## cuprous ferrite (space group I2$_{1}$3)
HSE06 results
calculated bandgap energy: 2.83 eV
experiment: CuFeO2 (R-3m): band gap 1.15 eV (optical)

## AsSb$_{3}$Se$_{2}$Te$_{4}$ (space group R3m)
MN15 results
calculated bandgap energy: 1.24 eV